Calculated properties

Hf<sub>3</sub>ZrCN<sub>3</sub> (space group P3m1, no. 156); HSE06; computed bandgap energy: 0.00 eV
delafossite CuInO<sub>2</sub> (space group R-3m, no. 166), +1.12% shear strain between [0001] and [11-20]; r2SCAN+rVV10; computed bandgap energy: 0.69 eV
Ti<sub>3</sub>W (space group Amm2, no. 38); HSE06; computed bandgap energy: 0.00 eV
Y2TeSeS (space group C2/m); HSE06; computed bandgap energy: 2.44 eV
Be<sub>3</sub>TeSe<sub>2</sub> (space group Cmc2<sub>1</sub>, no. 36); DD-RSH-CAM with spin-orbit coupling; computed bandgap energy: 3.76 eV
Ba<sub>3</sub>PtO<sub>4</sub> (space group I4/mmm, no. 139), +0.5% biaxial strain in the (001) plane; DD-r2SCANH; computed bandgap energy: 3.69 eV
ErOF (space group R-3m, no. 166); HSE06 (remark: 4f levels left out); computed bandgap energy: 6.87 eV
SrRu2S4O2 (space group C2), +2% biaxial strain in the (001) plane, other dimensions held; AM05; computed bandgap energy: 0.00 eV
LaNbO<sub>4</sub> (space group I4<sub>1</sub>/amd, no. 141); SCAN; computed bandgap energy: 4.68 eV; vs lab value: LaNbO4 (monoclinic fergusonite, C2/c): band gap = 4.35 eV (powder, UV-vis diffuse reflectance)
ZnIn<sub>2</sub>Te<sub>4</sub> (space group I-42m, no. 121); r2SCAN+rVV10; computed bandgap energy: 1.10 eV; vs lab value: ZnIn2Te4 (I-4): band gap = 1.4 eV (indirect, photoconductivity)
InSb<sub>2</sub>Se (space group P2<sub>1</sub>/m, no. 11); HSE06; computed bandgap energy: 0.00 eV
ThCu<sub>2</sub>As<sub>2</sub> (space group P-3m1, no. 164); PBEsol; computed bandgap energy: 0.00 eV
IrRhZnAl (space group P42/mmc); mTASK; computed bandgap energy: 0.00 eV
Bi8WSb3S16Br4 (space group P-1); HSE06; computed bandgap energy: 0.41 eV
YSbS4 (space group P2/m); HSE06+D3(BJ); computed bandgap energy: 0.51 eV
CsBrCl (space group I4/mmm, no. 139); HSE06; computed bandgap energy: 3.30 eV
chalcopyrite MgSnP<sub>2</sub>; HSE06; computed bandgap energy: 2.10 eV
Fr<sub>2</sub>NpCl<sub>6</sub> (space group P-3m1, no. 164); r2SCAN+rVV10; computed bandgap energy: 1.86 eV
K<sub>2</sub>BaCd<sub>2</sub>S<sub>4</sub> (space group C2/m, no. 12); HSE06; computed bandgap energy: 2.77 eV
Ba<sub>2</sub>TaAs<sub>3</sub> (space group Pnma, no. 62); DD-r2SCANH with spin-orbit coupling; computed bandgap energy: 1.03 eV
Y2PtSi2 (space group C2/m); HSE06; computed bandgap energy: 0.00 eV
Ag<sub>2</sub>TeS<sub>3</sub> (space group Cmc2<sub>1</sub>, no. 36); r2SCAN+rVV10; computed bandgap energy: 1.63 eV
CsAg<sub>2</sub>MnBr<sub>8</sub> (space group P-1, no. 2); r2SCAN+U+rVV10; computed bandgap energy: 0.00 eV
Zn4BeO5 (space group P21); r2SCAN; computed bandgap energy: 2.00 eV
EuRuCdH<sub>6</sub> (space group F-43m, no. 216); HSE06; computed bandgap energy: 1.74 eV
BiTeSe (space group C2/m, no. 12); r2SCAN+rVV10; computed bandgap energy: 0.29 eV
SbSeBr (space group P3m1, no. 156); DD-RSH-CAM; computed bandgap energy: 1.48 eV; vs lab value: SbSeBr (SbSI type, Pnma): band gap = 1.84 eV
BaSrAl<sub>4</sub>O<sub>8</sub> (space group P-31m, no. 162); HSE06; computed bandgap energy: 6.19 eV
CaPb2RuO6 (space group R-3); HSE06; computed bandgap energy: 0.00 eV
infinite-layer SrCuO<sub>2</sub> (space group P4/mmm, no. 123), -1.6% biaxial strain in the (001) plane; LAK; computed bandgap energy: 0.00 eV; vs lab value: unstrained SrCuO2 (phase not stated): optical gap = 1.8 eV (charge-transfer gap)
RaH<sub>2</sub>SiP<sub>4</sub>O<sub>14</sub> (space group P-1, no. 2); HSE06; computed bandgap energy: 7.68 eV
Zr<sub>5</sub>Ti<sub>7</sub>O<sub>24</sub> (space group P2, no. 3); HSE06; computed bandgap energy: 4.53 eV